First-principles data

## Tl2Ba3SrCu2HgO10 (space group I4mm, no. 107)
r2SCAN results
formation energy relative to the convex hull: 9 meV/atom
energy of cohesion: 4.27 eV atom⁻¹
density of states at the Fermi level: 0.06 per eV per atom
bare electronic specific heat coefficient γ: 2.9 mJ/(mol K²)
ρ: 7.38 g cm⁻³
energy of formation including the spin-orbit interaction: -1.697 eV atom⁻¹

## monoclinic Ag2CO3, at 4 GPa
r2SCAN results
lowest zone-centre optic mode frequency (negative when imaginary): 18.48 cm⁻¹
average linear thermal expansion coefficient at 300 K: 13.60 10⁻⁶/K
Grüneisen coefficient at a temperature of 300 K: 1.250
heat capacity Cp at 300 K: 107.28 J/(mol K)
third-law entropy at 298.15 K: 153.36 J/(mol K)
experiment: Ag2CO3 (P21/m) at ambient pressure: heat capacity = 112.3 J/(mol K) (298.15 K, evaluated compilation), standard entropy = 167 J/(mol K) (298.15 K, evaluated compilation)

## manganese aluminum silicide Mn2AlSi (space group Pmmm, no. 47)
r2SCAN results
formation energy relative to the convex hull: 51 meV/atom
energy of cohesion: 3.97 eV atom⁻¹
density of states at the Fermi level: 0.38 per eV per atom
bare electronic specific heat coefficient γ: 3.60 mJ/(mol K²)
ρ: 5.28 g cm⁻³

## La-Ir-Al-Sn compound La2Ir4AlSn3 (space group P-4m2, no. 115)
r2SCAN results
formation energy relative to the convex hull: 89 meV/atom
energy of cohesion: 5.70 eV atom⁻¹
density of states at the Fermi level: 0.67 per eV per atom
bare electronic specific heat coefficient γ: 15.8 mJ/(mol K²)
ρ: 11.18 g cm⁻³
energy of formation including the spin-orbit interaction: -0.713 eV atom⁻¹

## Rh3Te8 (space group R-3)
r2SCAN+rVV10 results
formation energy relative to the convex hull: 0.0 meV/atom
energy of cohesion: 3.82 eV atom⁻¹
density of states at the Fermi level: 0.30 per eV per atom
bare electronic specific heat coefficient γ: 7.8 mJ/(mol K²)
ρ: 8.19 g cm⁻³
energy of formation including the spin-orbit interaction: -0.403 eV atom⁻¹

## fluorite-type CoSi2 (space group Fm-3m, no. 225)
PBEsol+DMFT results
coefficient of the T-linear term in the electronic heat capacity: 2.547 mJ/(mol K²)
experiment: Sommerfeld coefficient = 3.69 mJ/(mol K²) (low-temperature specific heat)

## In4SnGeS8 (space group R3m, no. 160)
r2SCAN+rVV10 results
formation energy relative to the convex hull: 108 meV/atom
energy of cohesion: 3.62 eV atom⁻¹
density of states at the Fermi level: 0.17 per eV per atom
bare electronic specific heat coefficient γ: 5.6 mJ/(mol K²)
ρ: 4.45 g cm⁻³
energy of formation including the spin-orbit interaction: -0.560 eV atom⁻¹

## Ca3BN3 (space group P4/mmm, no. 123)
r2SCAN, harmonic, at constant volume results
lattice specific heat at 298 K in the harmonic approximation (r2SCAN): 132.3 J/(mol K)

## Cr-Fe-Ru compound CrFe2Ru (space group I-4m2, no. 119)
PBEsol+DMFT results
coefficient of the T-linear term in the electronic heat capacity: 26.904 mJ/(mol K²)

## Zr6ON5 (space group C2/m)
r2SCAN results
formation energy relative to the convex hull: 53 meV/atom
energy of cohesion: 7.14 eV atom⁻¹
density of states at the Fermi level: 0.37 per eV per atom
bare electronic specific heat coefficient γ: 10.6 mJ/(mol K²)
ρ: 7.25 g cm⁻³

## NbNiTeSe (space group Pmna)
r2SCAN+rVV10 results
formation energy relative to the convex hull: 38 meV/atom
energy of cohesion: 4.84 eV atom⁻¹
density of states at the Fermi level: 0.42 per eV per atom
bare electronic specific heat coefficient γ: 3.96 mJ/(mol K²)
ρ: 7.07 g cm⁻³
energy of formation including the spin-orbit interaction: -0.609 eV atom⁻¹

## BaPt5 (space group P6/mmm)
r2SCAN results
formation energy relative to the convex hull: 0.0 meV/atom
energy of cohesion: 5.64 eV atom⁻¹
density of states at the Fermi level: 0.50 per eV per atom
bare electronic specific heat coefficient γ: 7.08 mJ/(mol K²)
ρ: 15.9 g cm⁻³
energy of formation including the spin-orbit interaction: -0.534 eV atom⁻¹
experiment: density = 16.21 g/cm³ (CaCu5 type, X-ray density, X-ray powder diffraction)

## Zn2Ge2AsP3 (space group C2, no. 5)
r2SCAN results
vibrational contribution to the entropy at 50 K: 20.0 J/(mol K)
vibrational contribution to the entropy at 100 K: 67.2 J/(mol K)
vibrational contribution to the entropy at 200 K: 156.0 J/(mol K)
vibrational contribution to the entropy at 298 K: 222.4 J/(mol K)
vibrational contribution to the entropy at 600 K: 353.6 J/(mol K)
vibrational contribution to the entropy at 1000 K: 453.6 J/(mol K)

## Rh-Pt compound Rh5Pt2 (space group I4/mmm, no. 139)
r2SCAN results
formation energy relative to the convex hull: 14 meV/atom
energy of cohesion: 5.52 eV atom⁻¹
density of states at the Fermi level: 1.39 per eV per atom
bare electronic specific heat coefficient γ: 23.03 mJ/(mol K²)
ρ: 15.14 g cm⁻³
energy of formation including the spin-orbit interaction: -0.010 eV atom⁻¹

## Sr-Zn-In-Ga compound SrZn2InGa (space group Imm2, no. 44)
r2SCAN results
formation energy relative to the convex hull: 40 meV/atom
energy of cohesion: 2.38 eV atom⁻¹
density of states at the Fermi level: 0.32 per eV per atom
bare electronic specific heat coefficient γ: 3.75 mJ/(mol K²)
ρ: 6.12 g cm⁻³

## Rh-Ni compound Rh5Ni4 (space group C2/m, no. 12)
PBEsol+DMFT results
coefficient of the T-linear term in the electronic heat capacity: 63.162 mJ/(mol K²)

## HgCdTeSe (space group R3m, no. 160), element: Hg
r2SCAN+rVV10, harmonic, at constant volume results
lattice specific heat at 298 K in the harmonic approximation (r2SCAN): 97.2 J/(mol K)

## strontium magnesium antimonide Sr3Mg2Sb4 (space group C2/m, no. 12)
r2SCAN+rVV10 results
formation energy relative to the convex hull: 27 meV/atom
energy of cohesion: 3.30 eV atom⁻¹
density of states at the Fermi level: 0.11 per eV per atom
bare electronic specific heat coefficient γ: 2.25 mJ/(mol K²)
ρ: 4.65 g cm⁻³
energy of formation including the spin-orbit interaction: -1.008 eV atom⁻¹

## copper arsenide Cu2As (space group Fm-3m, no. 225)
PET-OMAD-S (machine-learned potential) results
lowest zone-centre optic mode frequency (negative when imaginary): 137.4 cm⁻¹
average linear thermal expansion coefficient at 300 K: 14.34 10⁻⁶/K
Grüneisen coefficient at a temperature of 300 K: 1.830
heat capacity Cp at 300 K: 73.23 J/(mol K)
third-law entropy at 298.15 K: 115.23 J/(mol K)

## Pt-Cu-Au compound Pt5Cu6Au (space group Cmmm, no. 65)
r2SCAN results
formation energy relative to the convex hull: 19 meV/atom
energy of cohesion: 4.75 eV atom⁻¹
density of states at the Fermi level: 0.49 per eV per atom
bare electronic specific heat coefficient γ: 13.8 mJ/(mol K²)
ρ: 15.78 g cm⁻³
energy of formation including the spin-orbit interaction: -0.138 eV atom⁻¹

## nickel germanide Ni19Ge12 (space group C2, no. 5)
r2SCAN results
formation energy relative to the convex hull: 1 meV/atom
energy of cohesion: 4.62 eV atom⁻¹
density of states at the Fermi level: 0.57 per eV per atom
bare electronic specific heat coefficient γ: 41.9 mJ/(mol K²)
ρ: 8.63 g cm⁻³

## BaPt2SnAs (space group P21/m)
r2SCAN results
formation energy relative to the convex hull: 53 meV/atom
energy of cohesion: 4.79 eV atom⁻¹
density of states at the Fermi level: 0.39 per eV per atom
bare electronic specific heat coefficient γ: 4.65 mJ/(mol K²)
ρ: 10.48 g cm⁻³
energy of formation including the spin-orbit interaction: -0.857 eV atom⁻¹

## Hf-Zr compound HfZr7 (space group Immm, no. 71)
r2SCAN, harmonic, at constant volume results
lattice specific heat at 298 K in the harmonic approximation (r2SCAN): 192.8 J/(mol K)

## Ca2Fe2Ge2N (space group C2/m)
PBEsol+DMFT results
coefficient of the T-linear term in the electronic heat capacity: 10.255 mJ/(mol K²)